Computed values

Calculations on Cu2Al3 (space group P-3m1, no. 164) (+2% biaxial strain in the (0001) plane, other dimensions held) with PBE yield a density of states within about 0.2 eV of the Fermi level of 0.278 states/eV per atom.

In the lab, Pt2Si (I4/mmm) shows a volume of 15.49 Å³/atom (diffraction). With r2SCAN, we obtain for tetragonal diplatinum silicide a volume of 15.4 Å³/atom.

Calculations on Ba2B3S6F (space group P-6c2, no. 188) with HSE06 yield a calculated least direct gap of 3.88 eV, a density of 2.57 g/cm³ and an energy above competing phases of 59 meV/atom.

With r2SCAN, we obtain for ScNi2Si (space group P63/mmc, no. 194) an energy of formation of -0.75 eV/atom.

With a learned potential, quasi-harmonic to first order, on a structure that the potential relaxed and DFT didn't, we obtain for Zr3C2 (space group Fddd, no. 70) a mean linear thermal expansion at 300 K by a learned potential of 4.8 10⁻⁶/K, a mean linear thermal expansion from 300 to 1000 K by a learned potential of 5.7 10⁻⁶/K, a mean Grüneisen parameter at 300 K by a learned potential of 1.15, a thermal pressure coefficient at 300 K by a learned potential of 2.42 MPa/K, a thermal expansion along a at 300 K by a learned potential of 4.7 10⁻⁶/K and a thermal expansion along b at 300 K by a learned potential of 4.8 10⁻⁶/K.

With r2SCAN+rVV10, we obtain for NdPt6B2 (space group P6/mmm, no. 191) a spin polarisation of the current, negative for the minority spin of 0.0 %, a root-mean-square Fermi velocity of 7.91 10⁵ m/s, a lowest plasma frequency of any direction of 5.24 eV, a resistivity times mean free path of 13.5 10⁻¹⁶ Ω m², a resistivity times mean free path, along the best axis of 13.3 10⁻¹⁶ Ω m² and a resistivity times mean free path, along the worst axis of 13.6 10⁻¹⁶ Ω m².

Measurements on unstrained PbSe (Fm-3m) find a volume of 28.71 Å³/atom (diffraction). Calculations on clausthalite (lead(II) selenide) (-3% uniaxial strain along [001]) with GFN1-xTB (tight binding) yield a volume of 25.2 Å³/atom.

With PET-OMAD-S (machine-learned potential), we obtain for the (110) InGa2As3 surface (space group Cmc21, no. 36) (4.0 Å film) a surface energy of 0.48 J/m2.